Computed values

## MnP-type tungsten phosphide (#62)
DFT-r2SCAN results
computed band gap: 0.00 eV
experiment: band gap = 0 eV (a metal, no gap)

## Ca2BiI (R-3m)
DFT-PBEsol results
computed band gap: 0.89 eV

## orthorhombic CsCuCdSe₂ (#67)
DFT-PBEsol results
lowest optical phonon at the zone centre (negative if imaginary): -42.39 cm⁻¹
mean electronic relative permittivity: 5.766
long-wavelength refractive index (mean over directions): 2.401

## trigonal Al₄W₅ (#164)
MS-B86bl results
density of states within about 0.2 eV of the Fermi level: 0.786 states/eV per atom